Simulation summary

When 1T-SnSe2 (temperature: 300) is calculated with r2SCAN+rVV10, the r2SCAN-BTE phonon thermal conductivity at 300 K, maximised over all directions is 9.71 W/m-K, the Tr(κ_L)/3 of the isotopically pure material at 300 K (BTE, r2SCAN functional) is 7.11 W/m-K, the proportion of heat-carrying phonon scattering due to four-phonon interactions in an r2SCAN BTE calculation at 300 K is 4.7 %, the thermal-conductivity-weighted median phonon mean free path at 300 K from r2SCAN BTE calculations is 31.5 nm, the lattice thermal conductivity along the a axis at 300 K from the Boltzmann transport equation with r2SCAN is 9.71 W/m-K and the BTE-calculated b-direction phonon thermal conductivity κ_ph at 300 K in r2SCAN is 9.71 W/m-K. In the lab, it shows a thermal conductivity of 6.9 W/(m K) (single crystal, in the basal plane, 300 K, laser flash).
We ran r²SCAN on YNiCu11 (space group C2/m) and found that its interband part of Im ε(ω) at a photon energy of 3 eV is 11 and its interband part of Im ε(ω) at a photon energy of 5 eV is 4.7.
We ran r2SCAN+rVV10 on an isolated sheet of CdV2Cl6 (space group C2/m) (1 monolayer) (remark: not the ground state) and found that its energy of cleavage is 0.20 J/m2.
When monolayer PbI2 stacked on monolayer In2Se3-down is calculated with r2SCAN+rVV10, the E_bind is 9.61 meV/Å^2 and the interlayer separation is 3.652 angstrom.
When Sn4SSeTe2 (space group R3m) (at 3 GPa) is calculated with PBEsol, the lowest zone-center optical phonon frequency (negative if imaginary) is 52.12 1/cm.
When MoSbO4 (space group Pna2_1) (u: 1.3, j: 0.3, bands: r2scan, kelvin: 600) is calculated with r2SCAN+DMFT on the frontier bands at 600 K with U = 1.3 eV, the instantaneous m_loc along one axis (DMFT, frontier bands) is 0.98 Bohr magnetons.
We ran r²SCAN on the (100) surface of Ni2HfB2 (space group I4/mmm) (10.2 Å slab) and found that its surface formation energy is 3.29 J/m2.
We ran WC on the V_Ni[0] defect in NiScF5 (space group C2/c) (relative to the pure elements, supercell of 28 atoms) (remark: not the ground state; doubtful: it includes the strain energy of another functional's geometry) and found that its ΔE_f is 4.05 eV.
We ran r2SCAN+rVV10 shifted to the HSE06 gap on BiK2Rb (space group P-6m2) and found that its calculated absorption onset relative to the band gap is 0.20 eV, its photon energy at which the direct absorption coefficient reaches 10 μm⁻¹ is 1.74 eV, its direct contribution to the absorption coefficient at 589 nm is 34 per μm and its ideal solar cell efficiency η (thickness L = 0.5 μm, direct absorption) is 9.9 %.
When Al2Au4ScY (space group R-3m) is calculated with r²SCAN, the absorption cross section per unit volume of a small sphere in water from 400 to 700 nm is 22 μm²/μm³ and the absorption cross section per unit volume of a small sphere in water from 700 to 1350 nm is 5.2 μm²/μm³.
When stannite-type InZn2CuS4 is calculated with r2SCAN+rVV10, the calculated band gap E_g is 1.20 eV.
When Li2CuNiO4 (space group C2/c) is calculated with r2SCAN+U, the electron effective mass along the b axis is 2.2 m_0, the conduction-band effective mass at 7° from [10−1] is 2.5 m_0 and the conduction-band effective mass at 15° from [101] is 4.7 m_0.
We ran HSE06 with spin–orbit coupling on CoZrP (space group Pnma) and found that its intrinsic a-axis thermopower at 300 K is 29 μV K⁻¹, its intrinsic a-axis thermopower at 600 K is 46 μV K⁻¹, its intrinsic a-axis thermopower at 900 K is 36 μV K⁻¹, its thermopower S (undoped, b direction, 300 K) is -20 μV K⁻¹, its thermopower S (undoped, b direction, 600 K) is -28 μV K⁻¹ and its thermopower S (undoped, b direction, 900 K) is -32 μV K⁻¹.
We ran r2SCAN+rVV10 on C24H16Cu4N30 (space group P-1) and found that its conduction-band effective mass is 33.00 m_0.
We ran r²SCAN on PaCaRa2O6 (space group C2/m) and found that its ρλ along the worst axis is 52.1 ×10⁻¹⁶ Ω m² and its transport spin polarisation is -100 %.
When the 155Gd Mössbauer resonance in Cu2Gd3Ge4 (space group C2/m) is calculated with r²SCAN, the site-averaged isomer shift δ_IS (rel. to SmPd3 source) is 0.59 mm/s.
When the H_i defect in AlCdAsSe (space group R3m) (growth conditions most conducive to defect formation) is calculated with r2SCAN+rVV10 with HSE06 band edges, the defect formation energy E^f for a mid-gap Fermi level is 1.62 eV.
We ran r²SCAN on Y4N2S3 (space group C2/m) (600 K) and found that its ω at 50% κ_ph accumulation is 70 1/cm and its ω at 90% κ_ph accumulation is 170 1/cm.
We ran r2SCAN with HSE06 band edges on Se vacancy in Ag2CdSiSe2S2 (space group C2) (in the growth that favours it most) and found that its defect formation energy E^f for a mid-gap Fermi level is 2.08 eV.
When K2TlAcO4 (space group P2/m) is calculated with r2SCAN shifted to the HSE06 gap, the n_∞ is 2.01, the high-frequency relative permittivity is 4.03, the 589 nm refractive index is 2.12, the zero-frequency electronic birefringence Δn(0) is 0.121, the optical anisotropy Δn (589 nm) is 0.141 and the photon energy at which the direct absorption coefficient reaches 1 μm⁻¹ is 2.51 eV.
When the O_i defect in BaGeTeO6 (space group P312) is calculated with r2SCAN with HSE06 band edges, the double donor level (+2/+1) below E_c is 4.15 eV, the donor level (+1/0) above E_v is 1.80 eV, the donor level (+1/0) below E_c is 3.23 eV, the acceptor level (0/-1) above E_v is 3.68 eV and the acceptor level (0/-1) below E_c is 1.35 eV.
When alpha-Ga4GeO8 (600 K) is calculated with r²SCAN, the third- to second-order force ratio F_3/F_2 in percent at classical thermal displacements is 19, the Γ_4ph as a percentage of Γ_total for heat-carrying phonons is 9 and the percentage of lattice thermal conductivity from wave-like tunnelling is 9.
When the 119Sn Mössbauer resonance in SnCr2Cs3Cl9 (space group C2) is calculated with r2SCAN+rVV10, the Sn isomer shift relative to CaSnO3 or SnO2 is 4.08 mm/s, the quadrupole splitting ΔE_Q of Sn is -0.63 mm/s, the principal EFG component V_zz at the Sn site is 6.76 ×10²¹ V/m² and the η_Q(Sn) is 0.90.
We ran r2SCAN+U on FeAsO4 (space group I-4) and found that its separation of the two highest valence bands in the VBM spin channel is 0.04 eV.